Simulation summary

Q: What does r²SCAN give for NbNi2Sn (Fm-3m)?
A: The lowest zone-centre optic mode frequency (negative when imaginary) is 117.2 cm-1.

Task: estimate the HSE result for Na2Li2CaP2 (R-3m, rhombohedral) (using the Na2Li2SrP2 cell parameters).
Answer: lowest zone-centre optic mode frequency (negative when imaginary) 120.9 cm-1

Task: estimate the r2SCAN+D3(BJ) result for CuCNO (P63mc, hexagonal).
Answer: lowest zone-centre optic mode frequency (negative when imaginary) -86.88 cm-1, average ε∞ 3.913 and n∞ (orientational average) 1.978

Task: estimate the PET-OMat-S (machine-learned potential) result for CuNiP (P4/nmm, tetragonal).
Answer: lowest zone-centre optic mode frequency (negative when imaginary) 63.77 cm-1

Task: estimate the SevenNet-0 (machine-learned potential) result for Mn2Co5 (R-3m).
Answer: lowest zone-centre optic mode frequency (negative when imaginary) 64.44 cm-1

Q: What does r²SCAN give for KLuO2 (P63/mmc, hexagonal)?
A: The lowest zone-centre optic mode frequency (negative when imaginary) is 42.34 cm-1.

Task: estimate the MACE-MPA-0 (machine-learned potential) result for Ir2CuZn (P4mm) (+0.75% uniaxial strain along [100]).
Answer: lowest zone-centre optic mode frequency (negative when imaginary) 105.8 cm-1

Q: What does GGA-PBEsol give for ZrSi2 (Cmcm) (at 9 GPa)?
A: The lowest zone-centre optic mode frequency (negative when imaginary) is 174.5 cm-1.

Task: estimate the GGA-PBEsol result for In5GaP6 (P3m1, trigonal).
Answer: lowest zone-centre optic mode frequency (negative when imaginary) 34.80 cm-1, lattice thermal conductivity at 300 K, averaged over x, y and z 35.19 W/(m·K), κL perpendicular to c at 300 K 37.38 W/(m·K) and mean κ_lat of the monoisotopic crystal at T = 300 K 35.55 W/(m·K)

Q: What does PET-OMAD-S (machine-learned potential) give for Be4IrTl (F-43m)?
A: The lowest zone-centre optic mode frequency (negative when imaginary) is 137.0 cm-1.

Q: What does SevenNet-0 (machine-learned potential) give for Ga2Al3O8 (C2/m, monoclinic) ((010) biaxial strain, ε = +1%)?
A: The lowest zone-centre optic mode frequency (negative when imaginary) is 143.0 cm-1.

Task: estimate the HSE result for TaCo2Al (Fm-3m, cubic) ((001) biaxial strain, ε = -0.75%).
Answer: lowest zone-centre optic mode frequency (negative when imaginary) 198.2 cm-1

Q: What does PET-OMat-S (machine-learned potential) give for TiPtSi (P-62m, hexagonal)?
A: The lowest zone-centre optic mode frequency (negative when imaginary) is 67.93 cm-1.

Q: What does GGA-PBEsol give for SrMg2PtPb (I4mm)?
A: The lowest zone-centre optic mode frequency (negative when imaginary) is 58.14 cm-1.

Task: estimate the LDA result for InGaSe3 (P21/m, monoclinic).
Answer: lowest zone-centre optic mode frequency (negative when imaginary) 26.08 cm-1

Task: estimate the GGA-PBEsol result for 15R-zinc sulfide ((0001) biaxial strain, ε = -0.8%).
Answer: lowest zone-centre optic mode frequency (negative when imaginary) 47.97 cm-1, average ε∞ 6.043, n∞ (orientational average) 2.458 and Δn (ne − no) 0.034
Measurements on unstrained ZnS (F-43m) find a refractive index of 2.34 (at 671 nm). Measurements on unstrained ZnS (phase not stated) find an electronic permittivity of 5.13 (square of refractive index). Measurements on unstrained ZnS (wurtzite, P63mc) find a size of the birefringence of 0.004 (single crystal, at 1400 nm).

Q: What does PET-MAD-S 1.6 (machine-learned potential) give for WMo2 (P-1) (-3% biaxial strain in the (010) plane)?
A: The lowest zone-centre optic mode frequency (negative when imaginary) is 106.2 cm-1.

Task: estimate the r²SCAN result for InVO4 (Cmcm).
Answer: lowest zone-centre optic mode frequency (negative when imaginary) 107.7 cm-1, average ε∞ 3.864 and n∞ (orientational average) 1.966

Q: What does HSE give for ScCo3Al2 (P4/mmm)?
A: The lowest zone-centre optic mode frequency (negative when imaginary) is 158.8 cm-1.

Task: estimate the r²SCAN result for Mg4PdSn (I422).
Answer: lowest zone-centre optic mode frequency (negative when imaginary) 79.27 cm-1

Task: estimate the r²SCAN result for SrCaO2 (Pnma, orthorhombic).
Answer: lowest zone-centre optic mode frequency (negative when imaginary) 11.23 cm-1, average ε∞ 3.531 and n∞ (orientational average) 1.879

Q: What does GGA-PBEsol give for ZnO (zinc oxide) (R3m, rhombohedral)?
A: The lowest zone-centre optic mode frequency (negative when imaginary) is 75.97 cm-1.

Task: estimate the PET-OMAD-S (machine-learned potential) result for RuPt2Al4 (R-3m) (-1% uniaxial strain along [0001]).
Answer: lowest zone-centre optic mode frequency (negative when imaginary) 96.58 cm-1

Q: What does GGA-PBEsol give for NaBC (P63/mmc, hexagonal) (biaxially strained by +3% in the (0001) plane, cell otherwise fixed)?
A: The lowest zone-centre optic mode frequency (negative when imaginary) is 150.3 cm-1.

Q: What does PET-OMAD-S (machine-learned potential) give for TaPt (Pmma, orthorhombic)?
A: The lowest zone-centre optic mode frequency (negative when imaginary) is 71.85 cm-1.

Q: What does r²SCAN give for Ba6NaCd2In3 (Immm, orthorhombic) (biaxially strained by +2% in the (010) plane, cell otherwise fixed)?
A: The lowest zone-centre optic mode frequency (negative when imaginary) is 25.55 cm-1.

Task: estimate the GGA-PBEsol result for CaC4O4 (calcium squarate) (I41/amd, tetragonal).
Answer: lowest zone-centre optic mode frequency (negative when imaginary) 47.62 cm-1, average ε∞ 2.980, n∞ (orientational average) 1.726 and Δn (ne − no) 0.398

Task: estimate the GGA-PBEsol result for chalcopyrite ZnSiSb2.
Answer: lowest zone-centre optic mode frequency (negative when imaginary) 52.61 cm-1

Task: estimate the GGA-PBEsol result for Pb3SO4I2 (Amm2, orthorhombic).
Answer: lowest zone-centre optic mode frequency (negative when imaginary) -114.9 cm-1, average ε∞ 7.395 and n∞ (orientational average) 2.719

Task: estimate the SevenNet-0 (machine-learned potential) result for K2ScInO4 (P2/m, monoclinic).
Answer: lowest zone-centre optic mode frequency (negative when imaginary) 105.7 cm-1

Q: What does GGA-PBEsol give for VC2 (P6/mmm, hexagonal) (using the VB2 cell parameters)?
A: The lowest zone-centre optic mode frequency (negative when imaginary) is -457.6 cm-1.

Task: estimate the rVV10 result for CTe2 (carbon ditelluride) (Cmce, orthorhombic) (6 GPa).
Answer: lowest zone-centre optic mode frequency (negative when imaginary) -45.99 cm-1